r²SCAN gives BaZn9Al2 intermetallic (space group I4_1/amd) an absorption cross section per unit volume of a small sphere in water from 400 to 700 nm of 8.5 μm²/μm³ and an absorption cross section per unit volume of a small sphere in water from 700 to 1350 nm of 2.5 μm²/μm³.

r²SCAN+D3(BJ) gives Al2TeS4 (space group C2/m) an Al-site bond length averaged over the 4 nearest neighbours of 2.279 Å.

r²SCAN with HSE06 band edges predicts that bismuth on the lead site (Bi_Pb) in PZT 20/80 (space group Cmm2) (4e site at (0, 0.2, -0.01), most favorable growth conditions for the defect) (remark: further charges may be stable) has a defect formation energy E^f for a mid-gap Fermi level of -0.15 eV.

r²SCAN+rVV10 gives RbSnICl2 (space group P2_1/m) an electron effective mass m_e* along the a direction of 0.12 m₀ and an electron effective mass along the b axis of 2.6 m₀.

HSE06 with spin–orbit coupling predicts that electrons in BiInWO6 (space group P-31c) has a thermopower S with 1e+18 carriers/cm³ at 900 K of -670 μV/K, a thermopower S with 1e+19 carriers/cm³ at 900 K of -472 μV/K, a thermopower S with 1e+20 carriers/cm³ at 900 K of -277 μV/K and a thermopower S with 1e+21 carriers/cm³ at 900 K of -102 μV/K.

r²SCAN predicts that Sc2TeSe (space group P-6m2) has a n(Se 4p) per atom summed over filled states of 4.8 and an occupied Se 4p band centre relative to E_F of -5.05 eV.

r²SCAN gives Cs2CrO4 (space group Pnma) a V/N of 21.3 Å^3/atom. Experimentally, Cs2CrO4 (Pnma) has a volume of 20.71 Å³/atom (diffraction).

r²SCAN+rVV10 predicts that C18H20Cu2I2N2O4S2 (space group P-1) has an elastic modulus c24 of 19.8 GPa, an elastic modulus c25 of 3.2 GPa, an elastic modulus c26 of 6.0 GPa, an elastic modulus c34 of 7.4 GPa, an elastic modulus c35 of 0.3 GPa and an elastic modulus c36 of 0.1 GPa.

GAM predicts that Ti4V9 intermetallic (space group R-3m) has a density of states within about 0.4 eV of the Fermi energy of 1.776 states/eV per atom.

HSE gives La2Co4Bi3As (space group Amm2) (remark: doubtful: the cell isn't fully relaxed) a V/N of 22.7 Å^3/atom.

Boltzmann equation in the hybrid HSE06 predicts that Li2MgSc4Ge2Si6O24 (space group P-1) (temperature: 300) has a direction-averaged lattice thermal conductivity κ_lat at room temperature from the HSE06 phonon BTE of 3.71 W m⁻¹ K⁻¹, a mean relative phonon linewidth at room temperature (HSE06) of 2.4 % and a fractional contribution of the wave-like channel to κ_ph at room temperature (BTE, HSE06 force constants) of 19.15 %.

r²SCAN+rVV10 predicts that Cd2SbP2I (space group C2/c) has a P–P nearest-neighbor distance of 2.19 Å, a closest Sb–P contact distance of 2.53 Å, a closest Cd–P contact distance of 2.57 Å and a closest Cd–I contact distance of 3.00 Å.

r²SCAN gives NbCr2 intermetallic (space group P6_3/mmc) a D_calc of 7.90 g/cm³, an energy above the lowest-energy combination of other phases of 167 meV/atom, a crystal binding energy relative to isolated atoms of 4.28 eV/atom and a density of states at the Fermi energy of 0.89 per eV per atom. Experiment gives it a density of 7.6 g/cm³ (C14).

HSE06 with spin–orbit coupling predicts that electrons in La2WN4 (space group Fddd) has a thermopower S with 1e+18 carriers/cm³ at 600 K of -477 μV/K, a thermopower S with 1e+19 carriers/cm³ at 600 K of -282 μV/K and a thermopower S with 1e+20 carriers/cm³ at 600 K of -114 μV/K.

r²SCAN+rVV10 gives C10H14CoN8O2 (space group C2/m) a V_zz at the Co nucleus of -12.1 ×10²¹ V/m², an electric field gradient asymmetry η at the cobalt nucleus of 0.51, an abs(C_Q) for Co of 123 MHz, a highest Co NQR frequency of 25.6 MHz, a V_zz at the O nucleus of -11.9 ×10²¹ V/m² and an electric field gradient asymmetry η at the oxygen nucleus of 0.63.

r²SCAN+rVV10 with HSE06 band edges predicts that F on Se's site in Ba2HfSe2S2 (space group I4/mmm) has an E(+/0) - E_VBM of 1.40 eV and an E_CBM - E(+/0) of 0.01 eV.

r²SCAN+U gives Fe3Cr2Ti(PO4)6 (space group P1) a V_zz at the Ti nucleus of -1.84 ×10²¹ V/m², an electric field gradient asymmetry η at the titanium nucleus of 0.98, an abs(C_Q) for Ti of 11.0 MHz and a highest Ti NQR frequency of 2.11 MHz.

r²SCAN gives La2Si3O9 (space group P6_3/m) an effective hole mass parallel to the ab plane of 8.1 m₀ and an effective hole mass along the crystallographic c axis of 1.8 m₀.

r²SCAN predicts that Dy3Cu4Si4 (dysprosium copper silicide) (space group Immm) has a mean net atomic charge of Dy from Bader analysis of 1.54 e, a mean net atomic charge of Cu from Bader analysis of -0.31 e and a mean net atomic charge of Si from Bader analysis of -0.85 e.

GGA-PBEsol gives the (10-10) surface of La3NiIn3Ge2 (lanthanum nickel indium germanide) (space group P-62m) (film 19.4 angstroms in thickness) a density of states within about 0.2 eV of the Fermi energy of 0.552 states/eV per atom.

vdW-DF2 predicts that TiTcPdAl intermetallic (space group F-43m) has a V/N of 15.8 Å^3/atom.

SG4 predicts that BaSeP2O8 (space group C2/m) (remark: doubtful) has a hole conductivity effective mass (directional harmonic mean) of 2.581 m₀.

HSE gives PtTiS4 (platinum titanium sulfide) (space group C2/m) a calculated E_g (direct) of 1.27 eV, a calculated band gap including spin-orbit coupling of 1.17 eV and a calculated min. direct gap (incl. SOC) of 1.25 eV.

HSE gives half-Heusler TaIrGe a calculated E_gap of 1.62 eV. When TaIrGe (F-43m) is measured, the band gap is 1.64 eV (cubic half-Heusler (LiAlSi-type), ceramic, 300 K, UV-vis diffuse reflectance).

r²SCAN predicts that ScHfNb (space group P4/nmm) has a plasma energy of 4.06 eV, a Fermi-surface rms average of v_F of 3.81 ×10⁵ m/s, a resistivity–mean free path product (ρλ) of 11.8 ×10⁻¹⁶ Ω m², a lowest plasma frequency ω_p of 1.95 eV, a largest intraband plasma frequency of 4.78 eV and a ρλ product along the best axis of 8.61 ×10⁻¹⁶ Ω m².

r²SCAN gives a-Si-Sc-O-N (cation ratio Si:Sc = 92:8, N/(N+O) = 0.4) (remark: a learned potential made the glass) a calculated electronic band gap taking tail states into account of 2.984 eV.

PBEsol+SOC gives Ti2PtS4Se2 (space group P3m1) a density of states within about 0.2 eV of the Fermi energy of 0.239 states/eV per atom.

r²SCAN gives FePdAl2 intermetallic (space group Fm-3m) a bulk modulus B of 140 GPa.

HSE predicts that In4NPAs2 (space group P3m1) has a frequency of the lowest Γ-point optical mode (negative values denote imaginary frequencies) of 36.43 cm-1.

CHGNet 0.3.0 (machine-learned potential) gives BaMgAgGa intermetallic (space group R3m) (pressure: 1.5 GPa) a V/N of 27.1 Å^3/atom.

r²SCAN+rVV10 gives C6H16Cl4N2O4Pd (space group P-1) a closest H–O contact distance of 1.01 Å, a closest N–H contact distance of 1.03 Å, a closest H–C contact distance of 1.09 Å, a closest C–O contact distance of 1.23 Å, a closest H–Cl contact distance of 2.19 Å and a closest Pd–Cl contact distance of 2.32 Å.

SG4 predicts that TaMo4 intermetallic (space group I4/m) has a density of states within about 0.4 eV of the Fermi energy of 0.506 states/eV per atom.